Computed values

PET-OMAD-S (machine-learned potential) predicts that rock-salt RbBr in Fm-3m (at 1.5 GPa) has a mean coefficient of linear thermal expansion at T = 300 K of 27.19 ppm/°C, an average Grüneisen parameter at 300 K of 1.543, a constant-pressure heat capacity (Cp) at 300 K of 51.08 J/(mol K) and a S(298.15 K) of 102.18 J/(mol K). Measurements on RbBr (Fm-3m) at ambient pressure find a linear thermal expansion coefficient of 37.5 10⁻⁶/K (295 K), a heat capacity of 52.84 J/(mol K) (298 K) and a standard entropy of 110 J/(mol K) (298 K). Measurements on RbBr (NaCl structure, Fm-3m) at ambient pressure find a Grüneisen parameter of 1.43 (298 K, thermal expansion data). PBEsol gives cubic Li₂AuGe in F4̄3m, No. 216 a min. optical phonon freq. at Γ (imag. as negative) of 128.3 cm⁻¹, a mean coefficient of linear thermal expansion at T = 300 K of 21.61 ppm/°C, an average Grüneisen parameter at 300 K of 1.818, a constant-pressure heat capacity (Cp) at 300 K of 92.92 J/(mol K) and a S(298.15 K) of 125.00 J/(mol K). r2SCAN, harmonic, at constant volume gives orthorhombic Nd₃Cu₄Sn₄ in Immm, No. 71 a C_v (r2SCAN, harmonic, T = 298 K) of 266 J/(mol K). a learned potential, harmonic, on a structure that the potential relaxed and DFT didn't predicts that orthorhombic LiCa₂IrN₂ in Pmmm, No. 47 has a first phononic band gap edge ratio from a machine-learned interatomic potential (upper/lower, 1 when there is no gap) of 1.06, a zero-point energy from a machine-learned potential of 57.5 meV atom⁻¹ and a harmonic lattice entropy at 298 K from ML force field phonons of 142.8 J/(mol K). PBE predicts that AlB2-type HfB₂ in P6/mmm, No. 191 has a S(298.15 K) of 42.90 J/(mol K). As measured, it has a standard entropy of 10.2 cal/(mol K) (298 K). PET-OMAD-S (machine-learned potential) predicts that monoclinic SrMg₂Sb₂ in C2/m, No. 12 has a mean coefficient of linear thermal expansion at T = 300 K of 16.32 ppm/°C, an average Grüneisen parameter at 300 K of 1.403, a constant-pressure heat capacity (Cp) at 300 K of 121.45 J/(mol K) and a S(298.15 K) of 191.50 J/(mol K). PBEsol gives tetragonal CaPd₂Si₂ in I4/mmm, No. 139 a min. optical phonon freq. at Γ (imag. as negative) of 118.0 cm⁻¹, a mean coefficient of linear thermal expansion at T = 300 K of 12.07 ppm/°C, an average Grüneisen parameter at 300 K of 1.860, a constant-pressure heat capacity (Cp) at 300 K of 118.20 J/(mol K) and a S(298.15 K) of 151.60 J/(mol K). PET-OMAD-S (machine-learned potential) predicts that K2NiF4-type Ba₂SnO₄ has a min. optical phonon freq. at Γ (imag. as negative) of 88.41 cm⁻¹, a mean coefficient of linear thermal expansion at T = 300 K of 11.93 ppm/°C, an average Grüneisen parameter at 300 K of 1.693, a constant-pressure heat capacity (Cp) at 300 K of 153.16 J/(mol K) and a S(298.15 K) of 195.79 J/(mol K). LDA predicts that ZnTe in F-43m has a mean coefficient of linear thermal expansion at T = 300 K of 7.640 ppm/°C, an average Grüneisen parameter at 300 K of 0.868, a constant-pressure heat capacity (Cp) at 300 K of 48.22 J/(mol K) and a S(298.15 K) of 80.02 J/(mol K). Experimentally, it has a linear thermal expansion coefficient of 8.2 10⁻⁶/K (300 K), a Grüneisen parameter of 0.07 (zincblende, low-temperature limit, from thermal expansion), a heat capacity of 49.52 J/(mol K) (298.15 K, adiabatic calorimetry) and a standard entropy of 81.94 J/(mol K) (298.15 K, adiabatic calorimetry). a learned potential, harmonic, on a structure that the potential relaxed and DFT didn't predicts that cubic RbBiO₃ in Pm3̄m, No. 221 has a first phononic band gap edge ratio from a machine-learned interatomic potential (upper/lower, 1 when there is no gap) of 1.03, a zero-point energy from a machine-learned potential of 43.9 meV atom⁻¹, a harmonic lattice entropy at 298 K from ML force field phonons of 143.0 J/(mol K) and a wavenumber of the octahedral tilting phonon calculated with a machine-learned force field (negative when imaginary) of 49 cm⁻¹. PET-OMAD-S (machine-learned potential) predicts that AuCu3-type ScIn₃ has a min. optical phonon freq. at Γ (imag. as negative) of 89.96 cm⁻¹, a mean coefficient of linear thermal expansion at T = 300 K of 14.90 ppm/°C, an average Grüneisen parameter at 300 K of 1.536, a constant-pressure heat capacity (Cp) at 300 K of 99.00 J/(mol K) and a S(298.15 K) of 167.44 J/(mol K). harmonic phonons (r2SCAN+U, with PBEsol+U's Born charges) gives Li9Cr2F15 in P-1 a r2SCAN+U top-to-bottom frequency ratio of the first phonon gap (1 if gapless) of 1, an E_ZPE (r²SCAN+U) of 61.3 meV atom⁻¹, a vibrational entropy at 298 K (r2SCAN+U) of 491 J/(mol K) and a harmonic isochoric heat capacity at 298 K from r2SCAN with a Hubbard U correction of 517 J/(mol K). PET-OMAD-S (machine-learned potential) predicts that cubic LiIrIn₂ in Fm3̄m, No. 225 has a min. optical phonon freq. at Γ (imag. as negative) of 125.3 cm⁻¹, a mean coefficient of linear thermal expansion at T = 300 K of 13.82 ppm/°C, an average Grüneisen parameter at 300 K of 1.965, a constant-pressure heat capacity (Cp) at 300 K of 95.72 J/(mol K) and a S(298.15 K) of 145.16 J/(mol K). PBEsol gives trigonal ordered Na₀.₅Li₂.₅Sb in P3m1, No. 156 a ⟨ε_∞⟩ of 8.331, a mean coefficient of linear thermal expansion at T = 300 K of 24.26 ppm/°C, a linear thermal expansivity normal to the c-axis at 300 K of 24.82 ppm/°C, a linear expansion coefficient α_∥c at 300 K of 23.13 ppm/°C, an average Grüneisen parameter at 300 K of 1.110 and a constant-pressure heat capacity (Cp) at 300 K of 92.04 J/(mol K). PET-OMAD-S (machine-learned potential) predicts that fcc Au has a mean coefficient of linear thermal expansion at T = 300 K of 16.82 ppm/°C, an average Grüneisen parameter at 300 K of 3.373, a constant-pressure heat capacity (Cp) at 300 K of 25.78 J/(mol K) and a S(298.15 K) of 48.52 J/(mol K). In the lab, Au (Fm-3m) shows a linear thermal expansion coefficient of 14.2 10⁻⁶/K (at STP), a Grüneisen parameter of 3.1 (close-packed), a heat capacity of 25.4 J/(mol K) (293 K) and a standard entropy of 47.4 J/(mol K) (fcc, 298 K). PBEsol gives cubic Li₂AgIn in F4̄3m, No. 216 a min. optical phonon freq. at Γ (imag. as negative) of 129.5 cm⁻¹, a mean coefficient of linear thermal expansion at T = 300 K of 21.61 ppm/°C, an average Grüneisen parameter at 300 K of 1.523, a constant-pressure heat capacity (Cp) at 300 K of 94.40 J/(mol K) and a S(298.15 K) of 131.88 J/(mol K).